We ran hybrid DFT (HSE06) on BeSrPH (P3m1) (using the CaBePH cell parameters) (remark: without LO-TO splitting) and found that its top optical phonon is 1528 cm⁻¹.

When CoDy2BaO5 (Immm) is calculated with r2SCAN+U (remark: has imaginary modes; without LO-TO splitting), the top optical phonon is 791 cm⁻¹.

When ScAs3Se6 (R3m) is calculated with PET-OMAD-S+D3(BJ) (machine-learned potential) (remark: without LO-TO splitting), the top optical phonon is 304 cm⁻¹.

When SiP (silicon monophosphide) (R-3m) is calculated with DFT (LDA) (remark: without LO-TO splitting), the top optical phonon is 561 cm⁻¹. As measured, SiP (Cmc21) has a highest zone-centre phonon of 554 cm⁻¹ (polarised Raman).

When Zn2SiGeSe6 (R3) (+1.5% strain along the [0001] axis, no transverse cell relaxation) is calculated with HSE06+D3(BJ) (remark: without LO-TO splitting), the top optical phonon is 382 cm⁻¹.

We ran PET-OMat-S (machine-learned potential) on RuZr5 (Cmmm) (remark: without LO-TO splitting) and found that its top optical phonon is 196 cm⁻¹.

When PdNb5 (Cmmm) (ε_biax = -2% in the (010) plane) is calculated with hybrid DFT (HSE06) (remark: without LO-TO splitting), the top optical phonon is 258 cm⁻¹.

We ran r2SCAN+rVV10 on ZrS2 (zirconium(IV) sulfide) (R-3m) (remark: without LO-TO splitting) and found that its top optical phonon is 353 cm⁻¹. Measurements on ZrS2 (1T trigonal (phase I), P-3m1) find a highest zone-centre phonon of 332.7 cm⁻¹ (powder, Raman scattering).